[DFT (r2SCAN)] ZrTaN2 in P-6m2: lowest optical phonon frequency at Γ (imaginary shown as negative) = 136.8 cm^-1, basal-plane ρ_e-ph at 300 K = 39.80 uOhm cm, phonon-limited electrical resistivity ρ_c at 300 K = 17.60 uOhm cm, electron-phonon interaction constant lambda = 0.516, electron mean free path at 300 K = 5.419 nm
[DFT (r2SCAN)] Cu4Mn3ThO12 in Im-3: volume per atom = 10.0 Å³ per atom
[DFT (r2SCAN)] NaMn2AsO in P4mm: density ρ = 4.14 g/cm³, cohesive energy per atom = 3.69 eV atom⁻¹, electronic density of states at the Fermi level N(E_F) = 0.016 per eV per atom
[DFT (r2SCAN)] Li10Zn4O9 in P42/nmc: net spin moment = 0.00 Bohr magnetons per atom
[DFT (PBEsol)] HfZrN2 in P63/mmc: phonon-limited resistivity along the most conductive direction at 300 K = 13.56 uOhm cm, electrical resistivity anisotropy ratio (max/min) = 2.62, phonon-limited electrical resistivity at 77 K from the Ziman formula = 1.86 uOhm cm, temperature coefficient of the phonon-limited resistivity at 300 K = 0.46 % per K, electron mean free time in the Drude model at 300 K = 38.6 fs, unscreened plasma energy ħω_p calculated with the PBEsol functional = 2.34 eV
[PBE+D3] SnO2 in P3121: calculated smallest direct gap = 1.786 eV; vs observed: SnO2 (P42/mnm): band gap = 3.5 eV (approximate)
[DFT (PBEsol)] TiTaC in R3m: single-crystal elastic constant C13 = 119.1 GPa, single-crystal elastic constant C33 = 311.7 GPa, single-crystal elastic constant C44 = 15.95 GPa, isotropically averaged Drude plasma energy = 4.592 eV, ab-plane unscreened plasma frequency = 4.315 eV, Drude ħω_p (c-axis component) = 5.102 eV
[DFT (r2SCAN)] Hf5C2N3 in C2/m: electronic density of states near the Fermi level (within about 0.4 eV) = 0.211 states/eV per atom
[DFT (r2SCAN)] TiRhAl2 in P4/mmm: electronic density of states near the Fermi level (within about 0.2 eV) = 0.677 states/eV per atom, average electron speed at the Fermi level = 4.051 10⁵ m/s, Hill-averaged shear modulus G_H = 73.52 GPa, modulus of elasticity (Hill average) = 191.0 GPa, single-crystal elastic constant C11 = 224.7 GPa, single-crystal elastic constant C12 = 140.4 GPa
[r2SCAN+rVV10] PdCl3 in R-3c: density ρ = 4.23 g/cm³, signed distance to the hull of all other phases (positive above) = 57 meV atom⁻¹, cohesive energy per atom = 2.68 eV atom⁻¹
[r2SCAN+rVV10] LiCdPS4 in I-4: net spin moment = 0.00 Bohr magnetons per atom
[DFT (r2SCAN)] SrCaSiSe2S2 in Pnma: volume per atom = 28.5 Å³ per atom
[DFT (PBEsol)] alpha-AlF3 in R-3c, -1.5% biaxial strain in the (0001) plane: lowest optical phonon frequency at Γ (imaginary shown as negative) = 118.0 cm^-1, lattice thermal conductivity (κ_xx + κ_yy + κ_zz)/3 at 300 K = 18.34 W/(m·K), basal-plane (⊥ c) lattice thermal conductivity at T = 300 K = 16.11 W/(m·K), lattice thermal conductivity parallel to c (300 K) = 22.80 W/(m·K), direction-averaged lattice contribution to the thermal conductivity at 300 K with every element isotopically pure = 18.34 W/(m·K); vs observed: AlF3 (phase not stated): thermal conductivity = 0.31 W/(m K) (cross-plane, 0.194-0.544 um film on sapphire)
[DFT (r2SCAN)] LaRu2Ga2 in P4/mmm: volume per atom = 18.8 Å³ per atom
[DFT (r2SCAN)] LaAuSiH in P-3m1: net spin moment = 0.00 Bohr magnetons per atom
[DFT (r2SCAN)] FeNiH in P4/mmm: volume per atom = 8.2 Å³ per atom
[DFT (LDA)] TiCu2Al in Fm-3m: volume per atom = 12.8 Å³ per atom; vs observed: volume = 13.66 Å³/atom (diffraction)
[r2SCANh] LiCa3NbN4 in P-1: net spin moment = 0.00 Bohr magnetons per atom
[DFT (r2SCAN)] Na4ZnPCl3 in P63/mmc, gap: HSE06, wavelength: 589, thickness: 500: calculated E_P at the smallest direct gap = 5.48 eV
[G0W0@r2SCAN] MnB2O4 in C2/c, start: r²SCAN: G₀W₀(r²SCAN) bandgap = 7.09 eV, G0W0/r2SCAN lowest spin-allowed direct bandgap = 7.11 eV, spin splitting of the conduction band edge (r2SCAN+G0W0) = 0.00 eV, energy separation between the spin-up and spin-down valence band maxima in single-shot GW starting from r2SCAN = 0.00 eV
[DFT (r2SCAN)] LaH2S2I in P21/m: density ρ = 4.17 g/cm³, signed distance to the hull of all other phases (positive above) = -17 meV atom⁻¹, cohesive energy per atom = 3.85 eV atom⁻¹
[DFT (r2SCAN)] TiSiC2 in R3m, +0.75% biaxial strain in the (0001) plane: elastic strain energy = 1.330 meV atom⁻¹, mean in-plane normal stress in the tension-positive convention = 3.033 GPa
[r2SCAN+U] NbV3O8 in Immm: site magnetic moment (max.) = 1.42 μB, spontaneous magnetization = 0.37 T, energy gain of the FM state over the most stable alternative spin configuration = 6 meV per magnetic atom
[TPSS] NaSbF6 in Fm-3m, +1.5% uniaxial strain along [111] (remark: doubtful): hole eff. mass (directional harmonic avg.) = 5.687 m₀
[GLLB-SC] wurtzite ZnTe in P63mc, +2.4% uniaxial strain along [0001], other dimensions held: calculated band gap = 1.91 eV; vs observed: ZnTe (P63mc): band gap = 2.3 eV (nanostructure, micro-photoluminescence of single nanowires at room temperature)
[DFT (PBE)] Ge2SiN4 in Cc, +3.6% shear strain between [100] and [010]: elastic strain energy = 7.157 meV atom⁻¹, shear stress σ_s = 5.795 GPa
[GW (G0W0@PBE)] rock-salt CaS, at 2 GPa: calculated band gap = 4.00 eV; vs observed: CaS (NaCl structure, Fm-3m) at ambient pressure: band gap = 4.43 eV (2 K, indirect, X-Gamma)
[DFT (r2SCAN)] LiNbMoO6 in P-4: calculated direct band gap = 2.72 eV
[DFT (r2SCAN)] LaMgIn(11-20) surface in P-62m: surface energy = 0.98 J/m2
[DFT (r2SCAN)] LiTbGa6 in Fm-3m: volume per atom = 18.3 Å³ per atom
[r2SCAN+U] KNaV2O6 in C2/c: density ρ = 2.91 g/cm³, signed distance to the hull of all other phases (positive above) = -13 meV atom⁻¹
[DFT (r2SCAN)] YbAg4 in I4/m (remark: the magnetic order is undecided): site magnetic moment (max.) = 0.25 μB, spontaneous magnetization = 0.00 T, modulus of the electron spin polarization P(E_F) = 0.0 %, energy gain of the FM state over the most stable alternative spin configuration = -1.7 meV per magnetic atom